First-principles data

r2SCAN predicts that Ta5V in P4/mmm has a lattice constant a of 3.251 Å, a unit cell dimension c of 9.829 Å, a density of 15.28 g/cc, an average nearest-neighbour interatomic distance of 2.804 Å and a mean V–neighbor distance (8 nearest neighbors) of 2.756 Å. Measurements on MnPS3 (C2/m) find a = 6.08 Å (on the paper's own axes). HSE06+D3 predicts that MnPS₃ (manganese phosphorus trisulfide) in No. 12 (remark: D3 may have made this false) has a lattice constant a of 5.982 Å, a lattice parameter b of 10.367 Å, a unit cell dimension c of 6.609 Å and a lattice angle β of 107.36 deg. PBEsol gives SrZn₂Bi₂ intermetallic in No. 12 a lattice constant a of 7.980 Å, a lattice parameter b of 4.610 Å, a unit cell dimension c of 7.730 Å, a density of 7.432 g/cc, an average nearest-neighbour interatomic distance of 2.890 Å and a mean Sr–neighbor distance (6 nearest neighbors) of 3.363 Å. HSE06 gives calcium osmium bismuth oxide (Ca₂OsBiO₆) in No. 148 (-2% isotropic strain within the (0001) plane) a lattice constant a of 5.738 Å, a unit cell dimension c of 14.19 Å, a density of 7.083 g/cc, an average nearest-neighbour interatomic distance of 2.061 Å, a minimum first-shell coordination distance d_min of O of 1.965 Å and a maximum distance from O to its first-shell neighbors of 1.965 Å. PBEsol gives Co₅Al₃ intermetallic in No. 65 a lattice constant a of 5.676 Å, a lattice parameter b of 7.901 Å, a unit cell dimension c of 3.947 Å, a density of 7.047 g/cc, an average nearest-neighbour interatomic distance of 2.415 Å and a mean Co–neighbor distance (8 nearest neighbors) of 2.431 Å. HSE06 predicts that Ti₂P₂O₉ in No. 14 (under uniaxial strain of -0.8% in the [010] direction) has a lattice constant a of 5.170 Å, a lattice parameter b of 11.05 Å, a unit cell dimension c of 14.54 Å, a density of 2.508 g/cc, an average nearest-neighbour interatomic distance of 1.582 Å and a minimum first-shell coordination distance d_min of Ti of 1.700 Å. In experiments on MgO (Fm-3m), a = 4.208 Å. HSE06 predicts that MgO (magnesia) has a lattice constant a of 4.199 Å. r2SCAN gives substitutional Sb on the Ti site in Ti₂InN MAX phase (1/16 substitution) a lattice constant a of 3.083 Å, a unit cell dimension c of 14.50 Å, an average bond length at the dopant site (3 nearest neighbors) of 2.798 Å and a ΔV_atom/V_atom of 4.260 %. r2SCAN gives substitutional Li on the Na site (site 2 of 2) in sodium strontium tin iodide (Na₂SrSnI₆) in No. 146 (1/6 substitution) a lattice constant a of 8.032 Å, a unit cell dimension c of 21.98 Å, an average bond length at the dopant site (6 nearest neighbors) of 3.099 Å and a ΔV_atom/V_atom of -1.445 %. r2SCAN predicts that Cs3RbCu2P2 in Pm has a lattice constant a of 6.342 Å, a lattice parameter b of 6.233 Å, a unit cell dimension c of 6.980 Å, a density of 4.345 g/cc, an average nearest-neighbour interatomic distance of 2.893 Å and a β (conventional cell) of 111.2 deg. PBEsol gives Zn₃SeTe₂ in No. 9 a lattice constant a of 7.251 Å, a lattice parameter b of 12.56 Å, a unit cell dimension c of 7.247 Å, a density of 5.658 g/cc, an average nearest-neighbour interatomic distance of 2.507 Å and a β (conventional cell) of 109.4 deg. When ThC (Fm-3m) is measured, a = 5.34 Å (fcc). AM05 predicts that rock-salt thorium monocarbide in No. 225 has a lattice constant a of 5.293 Å. Experiment gives RuIn3 (P42/mnm) a = 6.995, c = 7.236 Å (powder X-ray diffraction). rev-vdW-DF2 gives RuIn₃ intermetallic in No. 136 a lattice constant a of 7.041 Å and a unit cell dimension c of 7.302 Å. PBEsol predicts that Nd₂Ni₂GeSi in No. 187 has a lattice constant a of 4.074 Å, a unit cell dimension c of 7.814 Å, a density of 7.492 g/cc and an average nearest-neighbour interatomic distance of 2.583 Å. r2SCAN predicts that palladium silver selenide (Pd₅AgSe) in No. 123 has a lattice constant a of 4.001 Å, a unit cell dimension c of 7.082 Å, a density of 10.53 g/cc and an average nearest-neighbour interatomic distance of 2.612 Å. Experiment gives Co (P63/mmc) a = 2.507, c = 4.069 Å (hexagonal). optB86b-vdW gives hcp cobalt in No. 194 a lattice constant a of 2.473 Å and a unit cell dimension c of 3.995 Å. rVV10 predicts that KEuGeS₄ in No. 4 has a lattice constant a of 6.707 Å, a lattice parameter b of 6.656 Å, a unit cell dimension c of 8.568 Å and a lattice angle β of 107.99 deg. r2SCAN gives substitutional Se on the As site in La₂AsSb in No. 166 (1/7 substitution) a lattice constant a of 4.498 Å, a unit cell dimension c of 22.13 Å, an average bond length at the dopant site (6 nearest neighbors) of 3.176 Å and a ΔV_atom/V_atom of -0.262 %.